{"compound": "LaRuAl4Si2", "space_group": "P4/mmm", "system": "99Ru Mössbauer spectrum", "method": "r2SCAN", "isomer shift against Ru metal (Ru) [mm/s]": -0.11, "quadrupole coupling (Ru) [mm/s]": -0.12, "field gradient Vzz (Ru) [×10²¹ V/m²]": -1.55, "field gradient's asymmetry (Ru)": 0.00}
{"compound": "Ca2MgSi2O7", "space_group": "No. 113", "method": "BLYP", "lattice constant a [Å]": 7.951, "lattice constant c [Å]": 5.096, "expt.": "a = 7.835, c = 5.009 Å (300 K, diffraction)"}
{"compound": "MgHf5Co6", "space_group": "Immm", "method": "r2SCAN", "mean Bader basin volume (Mg) [Å³]": 5.5, "mean Bader basin volume (Hf) [Å³]": 14.0, "mean Bader basin volume (Co) [Å³]": 18.4}
{"compound": "YF3", "space_group": "Pnma", "system": "Br migration by the interstitial mechanism, orthorhombic, charge -1", "method": "r2SCAN", "migration barrier (within the (1 0 0) plane) [eV]": 1.06, "upper bound on the migration barrier (in all three dimensions) [eV]": 1.23}
{"compound": "RbKGeSeS2", "space_group": "No. 12", "method": "r2SCAN+rVV10", "gap slope with pressure [meV/GPa]": -10.4, "calculated gap slope with log volume [eV]": 0.20, "calculated least direct gap slope with log volume [eV]": 0.34, "hydrostatic bulk modulus [GPa]": 19.6}
{"compound": "Ta2WAu", "space_group": "No. 65", "method": "r2SCAN", "absorption of a small sphere in water (400 to 700 nm) [μm²/μm³]": 13, "absorption of a small sphere in water (700 to 1350 nm) [μm²/μm³]": 3.9}
{"compound": "Sr2GaP2O8F2", "space_group": "P21/c", "system": "-0.75% biaxial strain in the (001) plane", "method": "HSE06", "energy relative to the unstrained cell [meV/atom]": 0.682, "mean in-plane stress, positive in tension [GPa]": -1.148}
{"compound": "NaAu3HfTe4", "space_group": "No. 215", "system": "+3.6% biaxial strain in the (001) plane, other dimensions held", "method": "r2SCAN", "hole mass (harmonic mean over directions) [m_e]": 0.359, "energy relative to the unstrained cell [meV/atom]": 19.24, "mean in-plane stress, positive in tension [GPa]": 2.523}
{"compound": "BaInSb", "space_group": "No. 62", "method": "r2SCAN+rVV10", "bulk modulus [GPa]": 33}
{"compound": "Sr2PtHfO6", "space_group": "No. 14", "method": "HSE06", "calculated band gap [eV]": 3.5}
{"compound": "Fm-3m YSb(100) on Imma Zn2SnO4(001) [spinel (100)]", "method": "r2SCAN+rVV10", "shortest distance across [Å]": 2.15, "interface dipole [eV]": 0.09}
{"compound": "CaGe2 on Si(111)", "method": "r2SCAN", "interface energy [J/m²]": -0.202}